{"compound": "Mn2Ru", "space_group": "Fd-3m", "method": "r²SCAN", "Mn 3d partial density of states at the Fermi level per eV per Mn atom": 0.84, "Ru 4d partial density of states at the Fermi level per eV per Ru atom": 1.24}
{"compound": "Ag1 Al1 Ga4 Se8", "space_group": "P-42m", "method": "PBEsol", "ΔEf [eV atom⁻¹]": -0.6}
{"compound": "rock-salt HfN", "space_group": "Fm-3m", "method": "r²SCAN", "second-order elastic constant C33 [GPa]": 610, "second-order elastic constant C44 [GPa]": 125, "second-order elastic constant C66 [GPa]": 125, "measured": "C44 150 GPa (rock salt)"}
{"compound": "Mg3 Rh4 Sn1", "space_group": "P4/mmm", "method": "r²SCAN", "ratio of absorption cross-section to particle volume for a small sphere suspended in water at wavelengths of 400 to 700 nm [μm²/μm³]": 21, "ratio of absorption cross-section to particle volume for a small sphere suspended in water at wavelengths of 700 to 1350 nm [μm²/μm³]": 6.8}
{"compound": "C1 Mg1 N2", "space_group": "R-3m", "system": "[11-20]–[1-100] shear strain: +1.5%", "method": "LDA", "computed band gap [eV]": 3.6}
{"compound": "TiGeTe", "space_group": "P4/nmm", "method": "r2SCAN+rVV10", "worst-axis ρ0λ [×10⁻¹⁶ Ω m²]": 145}
{"compound": "In1 Ni1 Sn1", "space_group": "F-43m", "method": "PBEsol", "second-order elastic constant C44 [GPa]": 40.49, "Voigt-Reuss-Hill Poisson ratio ν_VRH": 0.299, "speed of sound (longitudinal, polycrystalline) [km s⁻¹]": 4.258, "isotropic aggregate VS [km s⁻¹]": 2.281, "Debye characteristic temperature from elastic data [K]": 282.9}
{"compound": "Al1 As3 In2", "space_group": "I-4m2", "method": "r2SCAN+rVV10", "bulk modulus B [GPa]": 66}
{"compound": "YPt4Ge12", "space_group": "Im-3", "method": "r²SCAN", "unscreened plasma frequency [eV]": 3.60, "r.m.s. Fermi speed [×10⁵ m/s]": 4.08, "figure of merit ρ0λ [×10⁻¹⁶ Ω m²]": 17.8}
{"compound": "ordered Na0.5Li0.5CuI2", "space_group": "I-42m", "method": "r2SCAN+rVV10", "in-plane (ab) electron effective mass [m_e]": 0.26, "conduction-band effective mass along c [m_e]": 0.29}
{"compound": "Ag1 Pd2 Zr1", "space_group": "P4/mmm", "method": "r²SCAN", "density of states within about 0.2 eV of the Fermi energy [states/eV per atom]": 0.329, "average Fermi velocity [10⁵ m/s]": 6.048}
{"compound": "LaYCu2O2Te2", "space_group": "P4mm", "system": "holes", "method": "HSE06 + SOC", "maximum S²σ/τ at room temperature [×10¹⁰ W/(m K² s)]": 6.1, "maximum S²σ/τ at 600 K [×10¹⁰ W/(m K² s)]": 22, "maximum S²σ/τ at 900 K [×10¹⁰ W/(m K² s)]": 40}
{"compound": "Au1 Ba6 N1 Pt2", "space_group": "R3", "method": "r²SCAN", "dNN(Ba–N) [angstrom]": 2.79, "dNN(Ba–Pt) [angstrom]": 3.13, "dNN(Ba–Au) [angstrom]": 3.33}
{"compound": "Ca1 Cr1 La1 O6 Sn1", "space_group": "Pc", "method": "HSE06", "largest sphere-integrated Cr moment magnitude [μ_B]": 2.46}
{"compound": "O9 P2 V1 Zn2", "space_group": "I4cm", "method": "r2SCAN+U", "volume per atom [Å³/atom]": 13, "measured": "volume 12.85 Å³/atom (293 K, diffraction)"}
{"compound": "SrZnAl3", "space_group": "Cmcm", "method": "r²SCAN", "3d orbital population per Zn atom (occupied states)": 9.9, "occupied Zn 3d band centre relative to EF [eV]": -7.58, "3p orbital population per Al atom (occupied states)": 2.6, "occupied Al 3p band centre relative to EF [eV]": -2.84}
{"compound": "Ca2 O5 Rb1 Ta1", "space_group": "Immm", "method": "r²SCAN", "minimum optical phonon frequency ω_min at the Γ point (imaginary modes negative) [1/cm]": 96.37, "⟨ε∞⟩": 3.742, "static refractive index n(0) averaged over directions": 1.934}
{"compound": "Au1 La4 Ru1", "space_group": "C2/c", "method": "r²SCAN", "remark": "metallic, and in good metals electrons carry most of the heat", "bulk/shear modulus ratio": 2.67, "speed of sound (longitudinal) [km s⁻¹]": 2.76, "transverse wave speed cT [km s⁻¹]": 1.38, "mean sound velocity vm [km s⁻¹]": 1.55, "Debye temperature (ΘD) [K]": 148, "glass limit of κ_lat [W m-1 K-1]": 0.32}
{"compound": "CaPtAl4", "space_group": "Cmcm", "method": "r2SCAN+SOC", "volume per atom [Å³/atom]": 19}
{"compound": "CaGe2O5", "space_group": "P-1", "system": "Ir substituting for Ge (site 3 of 3), 1 in 8", "method": "r2SCAN+rVV10", "computed width of the largest electronic gap close to EF [eV]": 1.188, "computed occupied-unoccupied gap [eV]": 1.188}
{"compound": "O4 Ta1 Y1", "space_group": "P2_1/c", "system": "(010) surface plane, O-terminated, with O and YTa beneath, from the bulk band edges", "method": "HSE06", "VBM depth below vacuum [eV]": 8.3}
{"compound": "MnAg2Au", "space_group": "I4/mmm", "method": "r²SCAN", "unscreened plasma frequency [eV]": 4.80, "r.m.s. Fermi speed [×10⁵ m/s]": 7.01, "figure of merit ρ0λ [×10⁻¹⁶ Ω m²]": 16.0, "minimum plasma energy ħω_p [eV]": 4.67, "maximum Drude plasma frequency [eV]": 5.05, "resistivity–mean free path product along the best axis [×10⁻¹⁶ Ω m²]": 14.4}
{"compound": "Re2SeS3", "space_group": "P-1", "method": "r2SCAN+rVV10 shifted to the HSE06 gap", "long-wavelength limit of the optical refractive index n∞": 3.41, "optical permittivity ε_opt": 11.6, "n(589 nm)": 4.08, "zero-frequency electronic birefringence Δn(0)": 0.849, "birefringence at 589 nm": 1.596, "lowest photon energy with direct absorption coefficient α_dir ≥ 1 μm⁻¹ [eV]": 1.69}
{"compound": "Bi2 Co1 Rh1 Ti2", "space_group": "Pm", "method": "r²SCAN", "slope of Eg versus pressure [meV/GPa]": 3.5, "computed band gap volume deformation potential [eV]": -0.48, "computed logarithmic volume derivative of the minimum direct bandgap [eV]": -0.62, "bulk modulus B [GPa]": 136}
{"compound": "Ag5 Cu1 Mg6", "space_group": "Cmmm", "method": "r²SCAN", "worst-axis ρ0λ [×10⁻¹⁶ Ω m²]": 10.7}
{"compound": "MoC", "space_group": "Cmcm", "system": "at 12 GPa", "method": "HSE06", "minimum optical phonon frequency ω_min at the Γ point (imaginary modes negative) [1/cm]": 140.4}
{"compound": "Pd2 Pt3", "system": "(110) thin film, around 8 Å thick, {100} surface in the parent cubic setting, substitutional Cu on the outermost Pd sites", "method": "HSE06", "workfunction [eV]": 5.2}
{"compound": "wurtzite AlN", "space_group": "P63mc", "system": "Be on Al's site next to a vacancy of Al", "method": "r²SCAN", "remark": "Be_Al–v_Al(-4) may not be converged; Be_Al–v_Al can rearrange into a lower defect", "ε(-3/-4) − Ev [eV]": 3.23}
{"compound": "CsZn4BiAs2", "space_group": "P4/mmm", "system": "at 2 GPa", "method": "r²SCAN", "remark": "without LO-TO splitting", "highest phonon wavenumber at q = 0 (without LO–TO splitting) [1/cm]": 221}
{"compound": "F6 K2 Na1 Tl1", "space_group": "Fm-3m", "system": "n-type conduction", "method": "HSE06 + SOC", "maximum S²σ/τ at room temperature [×10¹⁰ W/(m K² s)]": 3.4, "maximum S²σ/τ at 600 K [×10¹⁰ W/(m K² s)]": 9.3, "maximum S²σ/τ at 900 K [×10¹⁰ W/(m K² s)]": 16}
{"compound": "Al1 O6 Y3", "space_group": "R3", "method": "HSE06@PBE", "computed minimum direct energy gap [eV]": 6.481}
{"compound": "Mn1 Ni2 O24 P6 V3", "space_group": "P1", "method": "r2SCAN+U", "electron density-of-states effective mass [m_e]": 8.0, "Nc at room temperature [per cm³]": 5.7e+20, "gap to the next-higher conduction band in the same spin channel [eV]": 0.01, "spin splitting between the conduction band edges [eV]": 0.95, "effective hole mass [m_e]": 17, "hole DOS effective mass [m_e]": 7.8}